| formula | symmetry | functional | remark | result | observed |
|---|---|---|---|---|---|
| Bi2GeTe4 | R-3m, No. 166 | HSE06+D3 | - | calculated minimum direct band gap 0.69 eV; crystallographic density Dx 7.86 g/cm3; E_compound − E_competing phases 6 meV/atom | band gap 0.2 eV (0 K), density 7.54 g/cm³ (hexagonal) |
| bismuth indium telluride (BiInTe3) | R3m, No. 160 | hybrid DFT (HSE06) | - | calculated minimum direct band gap 1.23 eV | - |
| silver iron gallium telluride (Ag2FeGaTe4) | P-4m2, No. 115 | hybrid DFT (HSE06) | - | calculated minimum direct band gap 0.80 eV | - |
| thallium bromide (TlBr) | P4/nmm, No. 129 | DFT-PBE | - | calculated minimum direct band gap 2.12 eV | TlBr (Pm-3m): smallest direct gap 3.05 eV (optical) |
| cesium tantalum oxide (CsTaO3) | Fd-3m, No. 227 | hybrid DFT (HSE06) | - | calculated minimum direct band gap 4.57 eV | - |
| HfRuTe | F-43m | DFT (r2SCAN) | - | calculated minimum direct band gap 0.49 eV | - |
| RhSbF8 | P-1, No. 2 | hybrid DFT (HSE06) | - | calculated minimum direct band gap 3.49 eV | - |
| HgIF | Cmc21 | hybrid DFT (HSE06) | - | calculated minimum direct band gap 2.93 eV | - |
| rubidium scandium oxide (RbScO2) | P63/mmc, No. 194 | hybrid DFT (HSE06) | - | calculated minimum direct band gap 5.55 eV; crystallographic density Dx 4.61 g/cm3; E_compound − E_competing phases 15 meV/atom | - |
| SrAlGeH | P3m1, No. 156 | r²SCANh | - | calculated minimum direct band gap 1.34 eV; crystallographic density Dx 4.00 g/cm3 | - |
| zirconium rhodium antimonide (ZrRhSb) | F-43m, No. 216 | hybrid DFT (HSE06) | - | calculated minimum direct band gap 2.51 eV | - |
| cesium yttrium copper bromide (Cs2YCuBr6) | Fm-3m, No. 225 | hybrid DFT (HSE06) | - | calculated minimum direct band gap 4.38 eV | - |
| TcSO6F | P21/c | hybrid DFT (HSE06) | - | calculated minimum direct band gap 4.42 eV | - |
| NdBO3 | Pnma | DFT (r2SCAN) | 4f levels left out | calculated minimum direct band gap 5.25 eV | - |
| LiBF4 | Pmn21, No. 31 | PBE0 | - | calculated minimum direct band gap 12.09 eV; crystallographic density Dx 2.54 g/cm3 | LiBF4 (P3121): density 1.967 g/cm³ |
| tetragonal BaTiO3 | P4mm, No. 99 | hybrid DFT (HSE06) | - | calculated minimum direct band gap 3.77 eV | smallest direct gap 3.13 eV (tetragonal, single crystal, 298 K, from k^2 extrapolation, optical absorption edge) |